Computed values

1. rhombohedral MgMnO2 (space group R-3m, #166): r2SCAN+U shortest Mg–O distance 2.12 Å, shortest Mn–O distance 2.21 Å
2. chalcopyrite ZnSnP2(101), terminated by a half layer of P over Zn, from the bulk band edges: DFT-r2SCAN VBM depth below vacuum 4.96 eV; vs experimental value: ZnSnP2 (I-42d): surface ionisation energy 5.2 eV
3. orthorhombic BeSiO3 (space group Ibam, #72), Cl interstitial defect: the study of a defect (r2SCAN, against HSE06's band edges) defect formation energy for a midgap Fermi level, minimized over the allowed atomic chemical potentials 4.18 eV, E_f(Cl_i) at EF = E_VBM + Eg/2 with μ_Cl at its elemental value 2.98 eV
4. monoclinic SiBr3 (space group C2/m, #12): r2SCAN+rVV10 average Si Bader charge 2.01 e, average Br Bader charge -0.67 e
5. La4Rh2Au (space group I-42d): DFT-r2SCAN ε2 at 0.5 eV excluding the intraband (Drude) term 71, ε2 at 0.75 eV excluding the intraband (Drude) term 50, ε2 at 1 eV excluding the intraband (Drude) term 43, ε2 at 1.25 eV excluding the intraband (Drude) term 30, ε2 at 1.5 eV excluding the intraband (Drude) term 23, ε2 at 2 eV excluding the intraband (Drude) term 19
6. hexagonal SmCdGa (space group P-62m, #189): DFT-r2SCAN orbital-resolved DOS at EF for Sm 5d (eV⁻¹ per Sm atom) 0.25, orbital-resolved DOS at EF for Cd 4d (eV⁻¹ per Cd atom) 0.003, orbital-resolved DOS at EF for Ga 4s (eV⁻¹ per Ga atom) 0.002, orbital-resolved DOS at EF for Ga 4p (eV⁻¹ per Ga atom) 0.086
7. CaHfSiO5 (space group C2/c): DFT-PBEsol (remark: doubtful) direction-averaged hole mass mh (harmonic mean) 1.263 m0
8. Ge1−xSnx (x = 0.125)/ZnSe, pseudomorphic on Ge(110): HSE06 + SOC (remark: this method failed a lab check: barrier for electrons) band offset CBM(ZnSe) − CBM(Ge0.875Sn0.125) 0.233 eV